Computed values

Li2InSbBr6 (space group R-3, no. 148) was studied in r2SCAN+rVV10, where its electron band mass equals 0.74 mₑ. Au2SnS2Te (space group Cmc21) was studied in DFT (PBEsol), where its crystallographic density D_x equals 7.275 g/cm³, its nearest-neighbor distance averaged over all atoms equals 2.396 Å, its lattice parameter a equals 11.70 Å, its length of lattice vector b equals 7.892 Å, its lattice constant c equals 6.966 Å and its average distance between Au and its 4 nearest neighbours equals 2.890 Å. a Mg2Pt5Ge(201) slab (space group Pbam, no. 55) was studied in RPBE (remark: on (201), O next to Mg, H to Pt), where its RPBE energy barrier for dissociative chemisorption of H2O(g) equals 0.28 eV, its dissociation barrier of adsorbed H2O (RPBE) equals 0.81 eV, its RPBE transition-state energy for H2O dissociation equals 0.281 eV and its final-state energy E_FS for H2O dissociation (adjacent fragments, RPBE) equals -0.36 eV. Within HSE06 with spin–orbit coupling, negative charge carriers (e⁻) in Ba2YTaO6 (barium yttrium tantalate) (space group Fm-3m, no. 225) is found to have a S at carrier concentration 1e+18 cm⁻³ and T = 600 K of -660 μV/K, a S at carrier concentration 1e+19 cm⁻³ and T = 600 K of -463 μV/K, a S at carrier concentration 1e+20 cm⁻³ and T = 600 K of -273 μV/K and a S at carrier concentration 1e+21 cm⁻³ and T = 600 K of -119 μV/K. Within r2SCAN+U with spin–orbit coupling, holes in heterogenite-3R (cobalt oxyhydroxide) is found to have a S at carrier concentration 1e+18 cm⁻³ and T = 300 K of 751 μV/K, a S at carrier concentration 1e+19 cm⁻³ and T = 300 K of 553 μV/K, a S at carrier concentration 1e+20 cm⁻³ and T = 300 K of 355 μV/K and a S at carrier concentration 1e+21 cm⁻³ and T = 300 K of 158 μV/K. C34H22S4 (space group C2/m) (at 1 GPa) was studied in rVV10, where its lattice parameter a equals 10.25 Å, its length of lattice vector b equals 20.75 Å, its lattice constant c equals 5.811 Å, its crystallographic density D_x equals 1.520 g/cm³, its nearest-neighbor distance averaged over all atoms equals 1.197 Å and its distance from sulfur to the closest atom in its first coordination shell equals 1.761 Å. In experiments on C34H22S4 (C2/m), a = 10.868, b = 20.973, c = 5.946 Å (single crystal, 150 K, single-crystal X-ray diffraction, on the paper's own axes). A vacant Ag site (Va_Ag) in Ag2Cd3P10 (space group R3m, no. 160) (site 3a: 0 0 0) was studied in hybrid DFT (HSE06) (remark: further charges may be stable), where its trap level E_t − E_v (-/+) equals 0.44 eV and its trap depth E_c − E_t (-/+) equals 1.09 eV. Within DFT (r2SCAN), RbAg3TeSe (space group P3m1) is found to have a ΔE_f of -0.46 eV/atom.